Calculated properties

## tetragonal barium manganese arsenide in I4/mmm, tetragonal
BLYP results
volume: 24.0 Å³/atom

## trigonal GeSb4Se7 in P-3m1, trigonal
r2SCAN+rVV10 results
volume: 26.3 Å³/atom

## triclinic C12H12AgK5N2O22S4 in P-1, triclinic
r2SCAN+rVV10 results
volume: 11.5 Å³/atom

## La2MnGa6 in Fm-3m
r2SCAN meta-GGA results
volume: 20.4 Å³/atom

## trigonal silver aluminium sulfide in P3m1, trigonal
WC results
volume: 18.2 Å³/atom
experimental value: volume = 18.14 Å³/atom (diffraction)

## tetragonal zinc cadmium thiocyanate in I-4, tetragonal
r2SCAN meta-GGA results
volume: 20.1 Å³/atom

## cubic Y2PdAg in Fm-3m, cubic
PET-OMat-S (machine-learned potential) results
volume: 22.8 Å³/atom

## monoclinic Li2Mg5H12 in C2/m, monoclinic
r2SCAN meta-GGA results
volume: 9.1 Å³/atom

## La3Ni2Pd2Si4 in Immm
r2SCAN meta-GGA results
volume: 19.5 Å³/atom

## Ni2VS3 in P21/m
r2SCAN+rVV10 results
volume: 16.1 Å³/atom

## RbLiZrF6 in P312
WC results
volume: 17.5 Å³/atom

## orthorhombic Hf2NbC2N in Imm2, orthorhombic
PET-MAD-S 1.6 (machine-learned potential) results
volume: 11.8 Å³/atom

## VAu2 in C2/m
r2SCAN meta-GGA results
volume: 16.1 Å³/atom
experimental value: VAu2 (Cmcm): volume = 15.93 Å³/atom (diffraction)

## tetragonal AgBSe2 in I-42d, tetragonal
r2SCANh results
volume: 19.0 Å³/atom

## monoclinic MgPt2Si2 in C2/m, monoclinic
r2SCAN meta-GGA results
volume: 16.5 Å³/atom

## tetragonal HfZrIr2Co2In2 in P-4m2, tetragonal
HSE06 hybrid DFT results
volume: 16.6 Å³/atom